compound  space group  case  functional  remark  result  expt.
La2Ni2In3  C2/m  -  r²SCAN  -  mean net atomic charge of La from Bader analysis 1.27 e; mean net atomic charge of Ni from Bader analysis -0.79 e; mean net atomic charge of In from Bader analysis -0.32 e  -
zinc metavanadate  #38  -  HSE  -  theoretical min. direct gap 3.394 eV  ZnV2O6 (C2/m): smallest direct gap 2.6 eV (powder, diffuse reflectance)
Zr3Fe4As4  Pm  -  r²SCAN  -  As 4p PDOS per atom integrated over occupied states 3.8; E_F-referenced center of mass of the occupied As 4p partial DOS -4.21 eV  -
CsYCdBr6  #149  neutral interstitial Cs, supercell of 27 atoms  r²SCAN  -  maximum atomic displacement in the host lattice 0.428 angstrom  -
ordered InP0.25As0.75(100) surface  #31  10.7 Å thin film  HSE  -  surface ionisation energy 5.33 eV  -
ScGeNbO6  #102  at 300 kelvin  r²SCAN  -  phononic part of the thermal conductivity for heat flow along the crystallographic a axis 9.6 W/m-K; κ_L,b 9.6 W/m-K; lattice thermal conductivity along the c axis 8.7 W/m-K  -
Ce3(BO3)S3  #2  -  r²SCAN  -  electron effective mass for density of states calculations 1.0 m_e; electron effective density of states (Nc) at 300 K 2.5e+19 cm^-3; energy offset of the next same-spin conduction band 0.25 eV; opposite-spin CB edge relative to the overall CB minimum 0.14 eV; density of states effective mass of holes 22 m_e; VB effective density of states at 300 K 2.5e+21 cm^-3  -
Na3Co3MnO8  #166  -  HSE  -  theoretical minimum direct band gap 3.71 eV  -
Bi3InTe6  R3m  holes  r2SCAN + spin-orbit coupling  The undoped crystal's own electrons and holes change the coefficient by 10 μV/K or more up to 10¹⁹ per cm³ at 300 K, up to 10²⁰ at 600 K and up to 10²⁰ at 900 K, and the second set's often at heavier doping and lower temperature too. Those values, of which some even have their sign reversed, hang on the gap, and on giving electrons and holes the same relaxation time. r2SCAN usually makes a gap too narrow. HSE06 gives these bands a gap of 0.03 eV  peak thermoelectric power factor per relaxation time at 300 K for a thermopower magnitude of 100 μV/K or more 1.8 ×10¹⁰ W/(m K² s)  -
CeCm3(PO4)4  #8  -  r2SCAN+U shifted to the HSE06 gap  -  principal index of refraction at λ = 589 nm with vibration direction 41° from c 1.73; RI at 589 nm (along b) 1.73; refractive index at 589 nm in a direction 49° from the a axis 1.80  -
MoMnAs  #215  ε_[110] = +1.5%, uniaxial  SG4  -  DOS near E_F (about ±0.4 eV) 0.476 states/eV per atom; total energy per atom referenced to zero strain 2.009 meV atom⁻¹; uniaxial normal stress (compression negative) 2.910 GPa  -
CaMg30MnO32  #123  -  r2SCAN+U  -  EFG tensor eigenvalue V_zz for Ca 0.21 ×10²¹ V/m²; EFG asymmetry (Ca) 0.00; magnitude of the Ca quadrupole coupling constant 0.207 MHz; highest Ca NQR frequency 0.044 MHz; EFG tensor eigenvalue V_zz for Mn 0.78 ×10²¹ V/m²; EFG asymmetry (Mn) 0.00  -
Cu5O2(AsO4)2  P-1  (110) surface  r²SCAN  -  surface ionisation energy 6.38 eV  -
Ca3P3N7  #13  at 300 kelvin  r²SCAN  -  κ_L 1.9 W/m-K; k_L (no isotope scattering) 1.9 W/m-K; lattice thermal conductivity of a polycrystal with 100 nm grains 1.8 W/m-K; phonon thermal diffusivity D_ph 0.86 mm²/s; C_V 2.17 MJ/(m³ K); specific-heat-weighted anharmonic phonon linewidth in percent of frequency 6.5  -
gadolinium oxyhydroxide  #11  -  r²SCAN  -  mean atoms-in-molecules (AIM) basin volume for Gd 14.6 Å3; mean atoms-in-molecules (AIM) basin volume for O 14.6 Å3; mean atoms-in-molecules (AIM) basin volume for H 2.7 Å3  -
ordered Sr0.5Ca0.5F2  #166  interstitial Sr  HSE  further charges may be stable  ε(2+/1+) − E_v 8.08 eV; E_c − ε(2+/1+) 0.96 eV; ε(1+/0) − E_v 8.51 eV; E_c − ε(1+/0) 0.53 eV  -
Ge→Se substitution at the NiGe(010)/Ge(001) junction interface  -  1.55×10¹⁴/cm²  r²SCAN  the Fermi level reaches a band edge; an idealized interface; this method failed its lab check  electron Schottky barrier height 0.35 eV; hole barrier height 0.01 eV  -
MnNi4Ga2Al(01-18) surface  #166  -  r²SCAN  -  surface formation energy 1.57 J/m2  -
KSO2Cl  #4  -  r²SCAN  -  r2SCAN band gap before spin-orbit correction 3.46 eV  -
MnSb3(PO4)6  #1  -  r2SCAN+U shifted to the HSE06 gap  -  principal refractive index at 589 nm (57° from b) 1.64; principal index of refraction at λ = 589 nm with vibration direction 17° from c 1.67; refractive index at 589 nm in a direction 16° from the a axis 1.68  -
CuS2Br  P21/c  -  r2SCAN+rVV10 shifted to the HSE06 gap  -  index of refraction at 589 nm for light polarized perpendicular to the ab-plane 2.58; RI at 589 nm (along b) 3.55; refractive index along the a axis at 589 nm 4.35  -
BaMgP2  #8  -  r2SCAN+rVV10  -  density 3.71 g/cm³  -
Sc2(HPO3)3(10-10) surface  #176  terminated by H over P, from the bulk band edges  r²SCAN  -  surface electron affinity χ 2.20 eV  -
La2Rh2Sb  Immm  -  r²SCAN  -  EFG tensor eigenvalue V_zz for La 8.50 ×10²¹ V/m²; EFG asymmetry (La) 0.01; magnitude of the La quadrupole coupling constant 42.3 MHz; highest La NQR frequency 9.07 MHz; EFG tensor eigenvalue V_zz for Rh 13.9 ×10²¹ V/m²; EFG asymmetry (Rh) 0.18  -
GaPOS3  #1  -  r²SCAN  -  stiffness coefficient c24 0.2 GPa; stiffness coefficient c25 -0.4 GPa; stiffness coefficient c26 -2.7 GPa; stiffness coefficient c34 -5.7 GPa; stiffness coefficient c35 -4.5 GPa; stiffness coefficient c36 2.6 GPa  -
InB4PSb2As2  #1  -  GGA-PBEsol  doubtful  static k value 14.8  -
InGaZnO4  P2/m  Ga on Zn's site next to W on In's site, an ordered alloy  HSE  Ga_Zn–W_In(+4) may not be converged; W_In(+3) may not be converged  association energy (positive if bound) for p-type limit, E_F = E_v -0.73 eV; association energy (positive if bound) for E_F = E_v + E_g/2 -0.73 eV  -
SrCrFeP2  #119  -  HSE  -  theoretical spin-resolved band gap (one channel) 1.44 eV  -
TlYTe2  #166  -  r2SCAN+rVV10  -  net magnetic moment μ 0.00 μ_B/atom  -
Ti6CoAg  #139  -  GGA-PBEsol  -  DOS near E_F (about ±0.2 eV) 1.093 states/eV per atom  -
cubic VN (100) deposited on hexagonal LaGa2 (10-12)  -  -  r2SCAN+rVV10  -  work of separation 1.46 J/m2; shortest interatomic distance across the interface 2.35 angstrom; ΔΦ (VN relative to LaGa2) 1.13 eV  -
β-Si3N4  P63/m  C on Si's site next to interstitial O  HSE  C_Si–O_i(-4) can rearrange into a lower defect; some electrons of C_Si–O_i(-4) may be the host's own; C_Si–O_i(-4) may not be converged; C_Si–O_i can rearrange into a lower defect  metastable ε(3-/4-) − E_v 4.98 eV; metastable E_c − ε(3-/4-) 0.80 eV  -